DFT results

## CdI2-type manganese diiodide
r2SCAN+U+rVV10 results
volume per atom: 33.9 Å3/atom

## tetragonal MnCo2Pt [I4/mmm, tetragonal]
r2SCAN meta-GGA results
volume per atom: 13.1 Å3/atom

## bcc elemental sodium, 8 GPa
PW91 results
volume per atom: 23.5 Å3/atom
measured: Na (Im-3m) at ambient pressure: volume 39.49 Å³/atom (293 K, diffraction)

## orthorhombic HgAlCrF5 [Imma, orthorhombic]
r2SCAN+U results
volume per atom: 16.8 Å3/atom

## AgIn2Te3I [P1]
r2SCAN+rVV10 results
volume per atom: 35.5 Å3/atom

## cubic MnOs [Pm-3m, cubic]
r2SCAN meta-GGA results
volume per atom: 13.4 Å3/atom

## rhombohedral sodium beryllium fluoroborate [R32, rhombohedral]
r2SCAN meta-GGA results
volume per atom: 10.1 Å3/atom
measured: NaBe2(BO3)F2 (C2): volume 10.66 Å³/atom (diffraction)

## As4Se5I2 [R-3m]
r2SCAN+rVV10 results
volume per atom: 26.1 Å3/atom

## trigonal Ti3V2Fe4Sn3 [P-3m1, trigonal]
r2SCAN meta-GGA results
volume per atom: 15.4 Å3/atom

## cubic yttrium hydride oxide [F-43m, cubic]
r2SCAN meta-GGA results
volume per atom: 12.2 Å3/atom

## tetragonal ordered AlP0.5Sb0.5 [P-4m2, tetragonal], 4 GPa
PBE+D3 results
volume per atom: 23.5 Å3/atom

## cubic In3BP4 [P-43m, cubic]
PET-OMAD-S (machine-learned potential) results
volume per atom: 21.2 Å3/atom